Calculated properties

crystal  space group  case  theory  atomic volume [Å3/atom]  measured
trigonal Hf2N2S  #164  at 6 GPa  PET-OMAD-S (machine-learned potential)  13.5  -
cubic rubidium  #229  -  MACE-MPA-0 (machine-learned potential)  88.4  volume = 88.56 Å³/atom (90 K, diffraction)
MgO  Fm-3m  -1% biaxial strain in the (001) plane  DFT (PBEsol)  9.2  unstrained MgO (Fm-3m): volume = 9.34 Å³/atom (diffraction)
monoclinic MnVO3  #9  -  r2SCAN+rVV10  10.0  -
Ruddlesden-Popper Sr2CoO4  -  -  r2SCAN meta-GGA  12.8  -
tetragonal B2AsSb  #115  at 12 GPa  DFT (PBEsol)  14.4  -
triclinic CrV5O10  #2  -  r2SCAN+U  10.2  -
Ni3Sn  P63/mmc  -  PET-OMat-S (machine-learned potential)  12.9  volume = 12.89 Å³/atom (diffraction)